First-principles data

Crystal & Symmetry & Case & Theory & Remark & Result & measured \\
\hline
wurtzite silicon carbide & - & external pressure of 1.5 GPa & PET-MAD-S 1.6+D3(BJ) (machine-learned potential) & without LO-TO splitting & top zone-centre optical mode 841 1/cm & SiC (3-layer polytype, F-43m) at ambient pressure: highest zone-centre phonon = 795 cm⁻¹ (Raman) \\
Cr₈NiZn & P4mm, tetragonal & - & GGA-PBE & - & net magnetic moment μ 0.01 μB per atom & - \\
Be₂AlRh₃ & P3̄m1, trigonal & - & GGA-PBEsol & - & formation enthalpy -0.78 eV/atom & - \\
Cr2ZrWO8 & P2 & - & r²SCAN & - & cell volume per atom 10.8 Å³ per atom & - \\
Rb₂MgCl₄ & I4/mmm, tetragonal & - & r2SCAN0 & - & formation enthalpy -2.28 eV/atom & - \\
Hg2InSe3I & P21 & - & r2SCAN+rVV10 & - & ρ 6.82 g/cm^3; cohesive energy of the solid 2.38 eV/atom & - \\
FeBi₂Se₄ & R3̄m, rhombohedral & nanosheet, 2 ML & LDA & - & energy of cleavage 0.28 J/m² & - \\
Ac4O5Te & I-4 & - & r²SCAN & - & formation enthalpy -3.36 eV/atom & - \\
ThMn₂Si₂ & I4/mmm, tetragonal & - & r²SCAN & - & ρ 7.49 g/cm^3; E_compound − E_competing phases -105 meV per atom; cohesive energy of the solid 4.98 eV/atom; D(EF) 0.36 per eV per atom & - \\
K2NiF4-type Sr₂MnO₄ & - & start: r²SCAN & G₀W₀@r2SCAN & - & fundamental gap from single-shot GW on top of r²SCAN 2.57 eV; smallest direct QP gap between same-spin bands from single-shot GW on r2SCAN 2.58 eV; spin splitting of the conduction band edge (r2SCAN+G0W0) 0.00 eV; valence band edge spin splitting (G0W0 on r2SCAN) 0.00 eV & - \\
Rb₂PtP₂ & Cmcm, orthorhombic & element: Rb & r2SCAN+rVV10, harmonic & - & lowest optical phonon frequency ω_opt(Γ) in r2SCAN (< 0 if imaginary) 40 1/cm; largest vibrational wavenumber at the Brillouin-zone centre (r2SCAN, LO shift omitted) 505 1/cm; softest cell-doubling zone-boundary phonon in r2SCAN (imaginary frequencies given as negative) 29 1/cm; max. imag. phonon freq. (r2SCAN, listed as negative, 0 if none) 0 1/cm; max. phonon freq. (r2SCAN) 506 1/cm; mode-averaged phonon frequency ω_avg from the r2SCAN meta-GGA 149 1/cm & - \\
Lu₂AgCuSe₄ & Pmn2₁, orthorhombic & - & HSE06 & - & calculated direct band gap 2.54 eV & - \\
NdRu₂Ir₂B₄ & I4₁cd, tetragonal & - & r2SCAN+rVV10 & 4f moments left out & net magnetic moment μ 0.00 μB per atom & - \\
InAl₅N₆ & P3m1, trigonal & in the unit cell of InGa₅N₆ & r²SCAN & - & directionally averaged hole effective mass (harmonic mean) 0.775 m_0 & - \\
GeSb2SeTe3 & R3m & sheet, 1 layer & LDA & - & energy of cleavage 0.41 J/m² & - \\
tetragonal iron chromite & - & - & r2SCAN+U & - & ρ 5.02 g/cm^3 & FeCr2O4 (chromite, spinel, Fd-3m): density = 5.09 g/cm³ (X-ray density) \\
sarcopside iron(II) phosphate & - & - & r2SCAN+U & - & ρ 3.91 g/cm^3; E_compound − E_competing phases -27 meV per atom & density = 3.94 g/cm³ (sarcopside, calculated from X-ray cell) \\
MnCrO₃ & P1̄, triclinic & transition: Néel & r2SCAN fit to orders & - & Curie-Weiss temperature from energy mapping -306 K; magnon bandwidth from energy mapping 62 meV; magnon velocity from energy mapping 13.8 km s⁻¹ & MnCrO3 (ilmenite type, triclinic): Curie-Weiss temperature = -380 K (fit above 130 K, Curie-Weiss fit) \\
silicon & - & - & PET-OMAD-S (machine-learned potential) & - & polycrystalline shear modulus in the Voigt-Reuss-Hill approximation 50.73 GPa; VRH Young's modulus 127.6 GPa; C11 137.4 GPa; C12 63.01 GPa; C44 62.44 GPa; highest Γ-point phonon frequency of the simulation cell 506.0 1/cm & shear modulus = 66.6 GPa (isotropic aggregate from single-crystal data), Young's modulus = 160 GPa (diamond), C11 = 165.6 GPa (cubic, single crystal), C12 = 63.9 GPa (diamond, 300 K), C44 = 80.36 GPa \\
rock-salt SnAs & Fm-3m & +1% uniaxial strain along [001] & r²SCAN & - & electronic DOS in a window of about ±0.2 eV centered on the Fermi energy 0.307 states/eV per atom; average electron speed at the Fermi level 15.14 10⁵ m/s; ħω_p (directional average) 8.768 eV; in-plane Drude plasma frequency 8.810 eV; c-axis unscreened plasma energy 8.684 eV; ρ0λ averaged over transport directions 9.627 10⁻¹⁶ Ω m² & - \\
KAgO₂ & Cmcm, orthorhombic & - & r²SCAN & - & ρ 3.98 g/cm^3; E_compound − E_competing phases 8 meV per atom; cohesive energy of the solid 3.13 eV/atom & - \\
ordered Sc₀.₅In₀.₅N & R3m, rhombohedral & external pressure of 5 GPa & vdW-DF-cx & - & cell volume per atom 14.6 Å³ per atom & - \\
BaTh₂Se₄S₂ & Immm, orthorhombic & - & r2SCAN+rVV10 & - & ρ 6.59 g/cm^3; E_compound − E_competing phases 86 meV per atom; cohesive energy of the solid 5.51 eV/atom; D(EF) 0.15 per eV per atom & - \\
In₃Sn & Cmmm, orthorhombic & (010) in-plane biaxial strain of -1.5% & GGA-PBE & - & distance from indium to the furthest atom in its first coordination sphere 3.553 Å; strain along the (010) plane normal 1.575 % & - \\
copper(III) fluoride & R3̄c, rhombohedral & - & r2SCANh & - & cell volume per atom 10.9 Å³ per atom & - \\
DyPdGa & Pnma, orthorhombic & - & r²SCAN & 4f moments left out & net magnetic moment μ 0.00 μB per atom & - \\
Mo₃RuPt₂Si₃ & P3m1, trigonal & - & GGA-PBEsol & doubtful: it includes the strain energy of another functional's geometry & formation enthalpy -0.13 eV/atom & - \\
Hf₂TaB₆ & P6₃/mmc, hexagonal & - & r²SCAN & - & formation enthalpy -0.95 eV/atom & - \\
indium sulfide iodide & Pmmn, orthorhombic & - & r²SCAN & - & ε∞ (r2SCAN) 5.70 & - \\
Fe₂Ga₂S₅ & P6₃/mmc, hexagonal & - & r2SCAN+rVV10 & - & ρ 4.03 g/cm^3; cohesive energy of the solid 4.14 eV/atom; D(EF) 0.56 per eV per atom & - \\
LuTaPtZn & P4mm, tetragonal & - & r²SCAN & - & formation enthalpy -0.45 eV/atom & - \\
Rb₂Al₂Sb₂O₇ & P3̄m1, trigonal & - & r2SCAN+rVV10 & - & ρ 4.19 g/cm^3; E_compound − E_competing phases -39 meV per atom; cohesive energy of the solid 5.03 eV/atom & - \\